Formula & Space group & Functional & Result & observed \\
\hline
W₂CrIr₉ & P4/mmm, #123 & r²SCAN + spin-orbit coupling & magnetocrystalline anisotropy coefficient 2.94 MJ/m³; magneto-crystalline anisotropy energy E_MCA 3.2 meV per magnetic atom; spin magnetization μ₀M 0.18 T & - \\
K₃FeO₃ & C2/m, #12 & r²SCAN + spin-orbit coupling & magnetocrystalline anisotropy coefficient 0.029 MJ/m³; magneto-crystalline anisotropy energy E_MCA 0.023 meV per magnetic atom & - \\
CaMg₂MnS₄ & I4/mmm, #139 & r²SCAN + spin-orbit coupling & magnetocrystalline anisotropy coefficient 0.039 MJ/m³; magneto-crystalline anisotropy energy E_MCA 0.037 meV per magnetic atom & - \\
V2FePd8 & C2/m & r²SCAN + spin-orbit coupling & magnetocrystalline anisotropy coefficient 0.28 MJ/m³; magneto-crystalline anisotropy energy E_MCA 0.092 meV per magnetic atom & - \\
CrBr₃ & R-3, #148 & r²SCAN + spin-orbit coupling & magnetocrystalline anisotropy coefficient 0.11 MJ/m³; magneto-crystalline anisotropy energy E_MCA 0.071 meV per magnetic atom; magnetocrystalline anisotropy field μ₀H_A 0.82 T; hardness parameter κ 1.12; upper bound on (BH)_max 21 kJ/m³; spin magnetization μ₀M 0.33 T & magnetic anisotropy constant = 0.086 MJ/m³ (at 5 K, by SQUID magnetometry, on a single crystal), saturation magnetisation = 0.339 T (BiI3 type) \\
MnC10O2N8H8 & P-1 & r²SCAN + spin-orbit coupling & magnetocrystalline anisotropy coefficient 0.016 MJ/m³; magneto-crystalline anisotropy energy E_MCA 0.030 meV per magnetic atom & - \\
CrPd₂Pt & P4/mmm, #123 & r²SCAN + spin-orbit coupling & magnetocrystalline anisotropy coefficient -3.09 MJ/m³; magneto-crystalline anisotropy energy E_MCA -1.1 meV per magnetic atom & - \\